| compound | symmetry | system | experiment | functional | mean Grüneisen parameter at 300 K | heat capacity at constant pressure at 300 K [J/(mol K)] | entropy at 298.15 K [J/(mol K)] |
|---|---|---|---|---|---|---|---|
| zincblende CdS | F-43m, #216 | external pressure of 2 GPa | CdS (P63mc) at ambient pressure: Grüneisen parameter = 0.49 (298 K); CdS (wurtzite, P63mc) at ambient pressure: heat capacity = 47.4 J/(mol K) (298 K), standard entropy = 71 J/(mol K) (298 K) | DFT-PBE | 0.376 | 46.38 | 73.48 |
| beta-HgS | - | - | heat capacity = 48.8 J/(mol K) (sphalerite, 300 K), standard entropy = 19.9 cal/(mol K) (metacinnabar) | DFT-PBEsol | 0.263 | 47.02 | 88.20 |
| ordered Cd0.5Hg0.5Te | P-4m2, #115 | - | - | DFT-PBEsol | 0.589 | 49.00 | 100.60 |
| rocksalt PbS | - | - | Grüneisen parameter = 1.98 (polycrystal, 320 K), heat capacity = 49.6 J/(mol K) (galena, 273 K), standard entropy = 21.83 cal/(mol K) (NaCl type, 298 K) | DFT (LDA) | 2.157 | 49.90 | 87.88 |
| Si | - | - | Grüneisen parameter = 0.44 (298 K, heat capacity taken from Debye model, expansion and bulk modulus), heat capacity = 19 J/(mol K) (diamond cubic, 298 K), standard entropy = 18.8 J/(mol K) (298.15 K, evaluated compilation) | DFT-PBEsol | 0.411 | 19.99 | 19.57 |